Compound, Symmetry, System, Functional, Remark, Result, observed
AlGa4NP4, "P1, triclinic", biaxially strained by -1.6% in the (001) plane, HSE, -, "calculated smallest direct gap 2.497 eV; energy relative to the unstrained cell 5.889 meV/atom; mean in-plane stress, positive in tension -3.280 GPa", -
YSc2AlN4, R-3m, +1.6% biaxial strain in the (10-10) plane, M06-SX, -, calculated smallest direct gap 2.583 eV, -
Ba2H3Br, P-3m1, -, DD-RSH-CAM, -, calculated smallest direct gap 4.298 eV, -
Lu2S3, "R-3, rhombohedral", -, HSE, -, calculated smallest direct gap 3.727 eV, -
InAl3P3As, "Amm2, orthorhombic", external pressure of 0.5 GPa, LDA, -, calculated smallest direct gap 1.049 eV, -
IrN2, "P21/c, monoclinic", -1% uniaxial strain parallel to [010], GLLB-SC, -, calculated smallest direct gap 1.148 eV, -
Be2HgZnTeSe3, "Cm, monoclinic", "(001) in-plane biaxial strain of +1.6%, no out-of-plane cell relaxation", r²SCAN, -, calculated smallest direct gap 0.913 eV, -
C7H8N4O, "P21, monoclinic", -, rVV10, -, calculated smallest direct gap 3.537 eV, -
Ag2ZnSiO4, "Pc, monoclinic", biaxially strained by +3% in the (001) plane, r²SCAN, -, calculated smallest direct gap 1.044 eV, -
Ca3SiN3, "R-3, rhombohedral", same cell size and shape as Sr3SiN3, HSE, -, calculated smallest direct gap 1.337 eV, -
Mg2AgAlSe4, "I-42m, tetragonal", biaxially strained by +2.4% in the (001) plane, HISS, -, "calculated smallest direct gap 3.323 eV; energy relative to the unstrained cell 4.391 meV/atom; mean in-plane stress, positive in tension 1.132 GPa", -
CdZn4Se2Te3, R3m, +1% uniaxial strain along [1-100], r2SCAN+D4, -, calculated smallest direct gap 0.671 eV, -
BaCaTi2O6, Pmm2, -2.4% biaxial strain in the (100) plane, r²SCAN, -, calculated smallest direct gap 2.422 eV, -
AsSeCl, P3m1, +1.5% biaxial strain in the (0001) plane, EV93, -, calculated smallest direct gap 1.434 eV, -
Al4P3N, "R3m, rhombohedral", -, r²SCAN, -, calculated smallest direct gap 0.873 eV, -
K2CdGeCl6, R3, -, MS-B86bl, -, calculated smallest direct gap 2.936 eV, -
Cs4TeHI, I4mm, "(100) surface, 8.5 Å film", HSE, -, calculated smallest direct gap 1.227 eV, -
InAlB2As4, "I-42m, tetragonal", -, v2-sregTM, -, calculated smallest direct gap 0.526 eV, -
Zr2SnPtS8, "P3m1, trigonal", -, r2SCAN+rVV10, -, calculated smallest direct gap 1.440 eV, -
Ge6Se5Te, "C2/m, monoclinic", "+3% [100] uniaxial strain, lateral dimensions fixed", GW (G₀W₀@r2SCAN), doubtful: the gap is so narrow that the bands may be crossed or inverted, calculated smallest direct gap 0.164 eV, -
InAl2B2As5 (11-20), "R3m, rhombohedral", 3.8 Å slab, r²SCAN, -, calculated smallest direct gap 1.728 eV, -
InAl2N3, "P3m1, trigonal", external pressure of 4.5 GPa, HSE, -, calculated smallest direct gap 2.393 eV, -
M'-YTaO4, P2/c, +2.4% shear strain between [010] and [001], HSE, -, calculated smallest direct gap 6.124 eV; hole mass (harmonic mean over directions) 1.901 m_e; energy relative to the unstrained cell 1.402 meV/atom; shear stress 1.529 GPa, "unstrained YTaO4 (C2/c): optical gap = 5.0 eV (single crystal, absorption edge from Tauc plots of polarized transmittance)"
La2STeH2, P-3m1, -, LDA, -, calculated smallest direct gap 1.640 eV, -